{"compound": "Cd2Zn3S2Se3", "space_group": "R3m", "system": "-2% biaxial strain in the (11-20) plane", "method": "Stillinger-Weber (force field)", "lowest optical phonon at the zone centre (negative if imaginary) [cm⁻¹]": 47.56}
{"compound": "Sc6Ag5Sn", "space_group": "Immm", "method": "DFT (r2SCAN)", "mean Bader charge (Sc) [e]": 1.53, "mean Bader charge (Ag) [e]": -1.51, "mean Bader charge (Sn) [e]": -1.61}
{"compound": "rhombohedral Y6SeO12", "space_group": "R-3", "system": "at T = 600 K", "method": "DFT (r2SCAN)", "frequency below which heat is carried in 100 nm grains (50%) [cm-1]": 76, "frequency below which heat is carried in 100 nm grains (90%) [cm-1]": 223}
{"compound": "rhombohedral AgBa3SbO6", "space_group": "R-3c", "method": "r2SCAN shifted to the HSE06 gap", "refractive index at 589 nm (across c)": 1.98, "refractive index at 589 nm (along c)": 2.03}
{"compound": "NaNb3Te4O16", "space_group": "P21/m", "method": "DFT (r2SCAN)", "mean Bader charge (Na) [e]": 0.90, "mean Bader charge (Nb) [e]": 2.93, "mean Bader charge (Te) [e]": 2.45, "mean Bader charge (O) [e]": -1.22}
{"compound": "Ca3Pd2In3Ge", "space_group": "P-62m", "method": "DFT (r2SCAN)", "plasma frequency [eV]": 3.59, "rms Fermi velocity [×10⁵ m/s]": 6.04, "resistivity times mean free path [×10⁻¹⁶ Ω m²]": 24.8, "lowest plasma frequency [eV]": 3.53, "highest plasma frequency [eV]": 3.71, "resistivity times mean free path along best axis [×10⁻¹⁶ Ω m²]": 23.7}
{"compound": "hexagonal CaAgBi intermetallic", "space_group": "P6_3mc", "system": "mobile holes (h⁺)", "method": "r2SCAN with spin–orbit coupling", "remark": "The undoped crystal's own electrons and holes change the coefficient by 10 μV/K or more up to 10²⁰ per cm³ at 300 K, up to 10²⁰ at 600 K and up to 10²⁰ at 900 K, and the second set's often at heavier doping and lower temperature too. Those values, of which some even have their sign reversed, hang on the overlap, and on giving electrons and holes the same relaxation time. r2SCAN can close a real gap. HSE06 gives these bands no gap", "Seebeck coefficient at 900 K (doping 1e+18 per cm³) [μV/K]": -70, "Seebeck coefficient at 900 K (doping 1e+19 per cm³) [μV/K]": -66, "Seebeck coefficient at 900 K (doping 1e+20 per cm³) [μV/K]": -17}
{"compound": "hexagonal niobium nickel indium carbide Nb4NiInC2", "space_group": "P-6m2", "method": "DFT (r2SCAN)", "wavelength (dip in reflectance) [nm]": 550, "reflectance (dip in reflectance) [%]": 50}
{"compound": "wurtzite BN", "system": "-0.5% (11-20) biaxial strain", "method": "r2SCAN+D3(BJ)", "energy relative to the unstrained cell [meV/atom]": 1.109, "mean in-plane stress, positive in tension [GPa]": -5.462}
{"compound": "Ho(OH)2Cl", "space_group": "P21/m", "method": "r2SCAN+rVV10", "energy of formation [eV/atom]": -2.39}
{"compound": "hexagonal WSi2", "space_group": "P6_222", "system": "point defect Al_Si, defect formation energy minimized over growth conditions", "method": "r2SCAN with HSE06 band edges", "remark": "Its formation energy is below zero at every Fermi level, so either the crystal takes up this defect in bulk, or a competing phase that would limit it isn't listed", "formation energy with Fermi level at valence band top (charge 0) [eV]": -0.41, "formation energy with Fermi level at valence band top (charge -1) [eV]": -0.40}
{"compound": "La2PdGa4Al3", "space_group": "P-4m2", "method": "DFT (r2SCAN)", "colour CIELAB (L*)": 84, "colour CIELAB (a*)": 0.00, "colour CIELAB (b*)": 6, "colour CIELAB (C*)": 6}
{"compound": "Cu2ZnSiTeS3", "space_group": "Cm", "system": "temperature: 300, mass of: Si, mass: 72.6", "method": "Boltzmann equation in r2SCAN, with Si's mass set to 72.6", "mean lattice thermal conductivity at 300 K by the Boltzmann equation in r2SCAN, with one element's mass changed [W/(m K)]": 6.10, "lattice thermal conductivity in its best direction at 300 K by the Boltzmann equation in r2SCAN, with one element's mass changed [W/(m K)]": 7.15, "lattice thermal conductivity in its worst direction at 300 K by the Boltzmann equation in r2SCAN, with one element's mass changed [W/(m K)]": 5.36, "ratio of the best direction's lattice thermal conductivity to the worst's at 300 K by the Boltzmann equation in r2SCAN, with one element's mass changed": 1.33, "mean lattice thermal conductivity with one isotope of each element at 300 K by the Boltzmann equation in r2SCAN, with one element's mass changed [W/(m K)]": 6.18, "mean width of the phonons, as a share of their frequency, at 300 K by the Boltzmann equation in r2SCAN, with one element's mass changed [%]": 2.85}
{"compound": "tetragonal CuRb4CsO2Se", "space_group": "P4/mmm", "method": "r2SCAN with spin–orbit coupling", "valence spin splitting [meV]": 0.00, "valence spin splitting coefficient α [eV Å]": 0.00, "conduction spin splitting [meV]": 0.00, "conduction spin splitting coefficient α [eV Å]": 0.00}
{"compound": "C4H5N3O2", "space_group": "P1", "system": "at 2 GPa", "method": "HSE06+D3", "lattice constant a [Å]": 3.878, "lattice constant b [Å]": 5.508, "lattice constant c [Å]": 5.852, "density [g/cm³]": 1.753, "mean distance to the nearest neighbour [Å]": 1.168, "shortest distance from C to its first shell of neighbours [Å]": 1.078, "measured": "C4H5N3O2 (P1): a = 3.898, b = 5.723, c = 6.267 Å (single crystal, 104.8 K, single-crystal X-ray diffraction, on the paper's own axes)"}
{"compound": "monoclinic lithium iron palladium oxide Li4FePdO6", "space_group": "C2", "method": "r2SCAN+U shifted to the HSE06 gap", "computed onset above band gap [eV]": 0.19, "onset of direct absorption at 10 per μm [eV]": 1.53, "direct absorption at 589 nm [per μm]": 1.8, "efficiency of an ideal solar cell 0.5 μm thick by direct absorption [%]": 25.7}